Calculated properties

With RPBE, we obtain for InLi (space group Fd-3m) (compare: mixture) a GGA-RPBE energy gap of 0.00 eV.
In experiments on Cu2O (Pn-3m), the band gap is 2.02 eV. With RPBE, we obtain for Cu2O (space group Pn-3m) (compare: mixture) a GGA-RPBE energy gap of 0.40 eV.
Calculations on Y<sub>5</sub>CaAs<sub>4</sub> (space group P-3m1) (compare: mixture) with RPBE yield a GGA-RPBE energy gap of 0.00 eV.
Calculations on BaK<sub>2</sub>SiO<sub>4</sub> (space group I4/mcm) (compare: mixture) with RPBE yield a GGA-RPBE energy gap of 1.98 eV.
Experiment gives Pt2La (Fd-3m) a band gap of 0 eV (a metal, no gap). With RPBE, we obtain for C15 Pt<sub>2</sub>La (compare: elements) a GGA-RPBE energy gap of 0.00 eV.
With RPBE, we obtain for Cu<sub>2</sub>Li<sub>3</sub>SbO<sub>6</sub> (space group C2/c) (compare: mixture) a GGA-RPBE energy gap of 0.22 eV.